Computed values

We ran r2SCAN on MgCdTe2 (I-42d) (remark: signs depend on the cell's orientation) and found that its second-order NLO tensor element d<sub>14</sub> is 28.4 pm/V.
We ran HSE06 on BeHgS<sub>2</sub> (Cm) and found that its theoretical VBM–CBM gap is 2.1 eV.
When BeCrO<sub>3</sub> (Pmn2<sub>1</sub>) is calculated with r2SCAN, the bulk modulus B is 237 GPa.
We ran r2SCAN on LaZnBiO (P4/nmm) and found that its absolute value of eQV_zz/h at the zinc nucleus is 3.56 MHz, its highest Zn NQR frequency is 1.07 MHz, its zz component of the Bi electric-field-gradient tensor in its principal axis system is 12.3 ×10²¹ V/m², its EFG asymmetry parameter η at the Bi site is 0.00, its absolute value of eQV_zz/h at the bismuth nucleus is 125 MHz and its highest Bi NQR frequency is 20.9 MHz.
When GeSiAs2 (P3m1) is calculated with HSE06, the theoretical VBM–CBM gap is 0.7 eV.
We ran r2SCAN on IrP<sub>2</sub>Si<sub>3</sub> (P1) (remark: signs depend on the cell's orientation) and found that its e<sub>21</sub> is 0.13 C/m2, its e<sub>22</sub> is 0.01 C/m2, its e<sub>23</sub> is 0.05 C/m2, its e<sub>24</sub> is 0.02 C/m2, its e<sub>25</sub> is -0.02 C/m2 and its e<sub>26</sub> is -0.04 C/m2.
When GaHo<sub>4</sub>S<sub>9</sub>Sb (Aea2) is calculated with r2SCAN shifted to the HSE06 gap, the n(0) is 2.66, the high-frequency relative permittivity is 7.06, the real refractive index (589 nm) is 2.84, the Δn (long-wavelength limit) is 0.120, the Δn(589 nm) is 0.158 and the Abbe coefficient is 11.
When SrNiO<sub>3</sub> (strontium nickelate) (P6<sub>3</sub>mc) (-0.75% biaxial strain parallel to (11-20)) is calculated with PET-OMat-S (machine-learned potential), the total energy per atom referenced to zero strain is 0.779 meV atom⁻¹ and the direction-averaged in-plane stress σ<sub>ip</sub> (positive for tension) is -1.366 GPa.
When the (010) surface of TiCo6Al5 (Cmmm) (12.0 Å film) is calculated with LDA, the vacuum work function is 5.0 eV.
We ran r2SCAN+rVV10 on Cs3RbAu2As2 (Pm) and found that its number of electrons in occupied 4s states per As atom is 1.8, its occupied As 4s band centre relative to the VBM is -10.08 eV, its number of electrons in occupied 4p states per As atom is 4.4 and its occupied As 4p band centre relative to the VBM is -1.69 eV.
We ran SCAN on In<sub>3</sub>S<sub>4</sub> (Cmmm) (remark: doubtful: it includes the strain energy of another functional's geometry) and found that its E<sub>f</sub> is -0.7 eV/atom.
We ran r2SCAN+SOC on CuSnSeF (P4/nmm) (remark: The undoped crystal's own electrons and holes change the coefficient by 10 μV/K or more up to 10¹⁸ per cm³ at 600 K and up to 10¹⁹ at 900 K, and the second set's often at heavier doping and lower temperature too. Those values, of which some even have their sign reversed, hang on the gap, and on giving electrons and holes the same relaxation time. r2SCAN usually makes a gap too narrow. HSE06 gives these bands a gap of 1.23 eV) and found that its intrinsic electron or hole concentration at 600 K is 1.1e+17 per cm³ and its intrinsic electron or hole concentration at 900 K is 2.5e+18 per cm³.
We ran revPBE+D3 on B<sub>2</sub>Co<sub>3</sub>Y (P6/mmm) and found that its spin moment at the Co site is 0.00 Bohr magnetons.
We ran r2SCAN on Mg (elemental magnesium) (I4/mmm) and found that its unscreened free-electron (Drude) plasma energy is 8.25 eV, its minimum unscreened plasma energy over polarizations is 7.94 eV, its lowest plasmon excitation energy is 10.89 eV, its −ε<sub>1</sub>/ε<sub>2</sub> at 633 nm is 4.1, its absorptance averaged over the solar spectrum in the opaque limit is 9 % and its daylight transmittance of a 10 nm film is 26 %.
When Mo<sub>5</sub>O<sub>14</sub> (P-1) is calculated with r2SCAN+U, the net spin moment is 0.0 μB per atom.
We ran MS2 on apatite pentacalcium fluoride triphosphate and found that its C33 is 186 GPa, its C44 is 35.6 GPa and its C66 is 51.2 GPa. Measurements on it find a C33 of 177 GPa (fluorapatite, 298 K), a C44 of 42.75 GPa (ultrasonic) and a C66 of 50.87 GPa (fluorapatite, single crystal, 298 K, natural Durango crystal, adiabatic, ultrasonic pulse superposition).
We ran MACE-MPA-0 (machine-learned potential) on PuSi<sub>3</sub> (Pm-3m) (remark: not the ground state; without LO-TO splitting) and found that its highest Γ-point phonon frequency is 262 cm⁻¹.
When AuLa<sub>2</sub>PdRh (P2<sub>1</sub>/m) is calculated with r2SCAN, the average volume per atom is 25 Å³ per atom.
We ran r2SCAN+rVV10 on Bi<sub>2</sub>CrS<sub>6</sub>Tl<sub>3</sub> (C2/m) and found that its Cr–S nearest-neighbor distance is 2.46 angstrom, its Bi–S nearest-neighbor distance is 2.79 angstrom and its Tl–S nearest-neighbor distance is 3.11 angstrom.
When Cs2NaInBr6 (Fm-3m) is calculated with r2SCAN, the bulk modulus B is 19 GPa.
We ran r2SCAN on C<sub>3</sub>Ge<sub>3</sub>Sn<sub>2</sub> (Fmm2) and found that its density is 6.215 g/cm³, its average nearest-neighbor distance is 2.123 angstrom, its unit cell dimension a is 7.142 angstrom, its b-axis lattice constant is 7.240 angstrom, its unit cell dimension c is 10.15 angstrom and its mean distance d<sub>avg</sub> of the 3 nearest atoms from the Sn site is 2.217 angstrom.
When Al<sub>2</sub>O<sub>7</sub>Rb<sub>2</sub>Sb<sub>2</sub> (P-3m1) is calculated with r2SCAN, the shear modulus G is 26.2 GPa, the modulus of elasticity is 67.1 GPa, the Poisson coefficient is 0.28, the density is 4.10 g/cm³, the inverse volume compressibility is 43.8 GPa and the A<sub>U</sub> is 2.6.
We ran PET-MAD-S 1.6+D3(BJ) (machine-learned potential) on CaCs<sub>2</sub>F<sub>2</sub>H<sub>2</sub> (I4/mmm) and found that its lowest zone-center optical phonon frequency (negative if imaginary) is 54.58 cm⁻¹.
We ran HSE06 on a (100) slab of BiS<sub>2</sub> (bismuth disulfide) (P2<sub>1</sub>) (top layer Bi, then S, from the bulk band edges) and found that its surface ionization potential is 5.4 eV.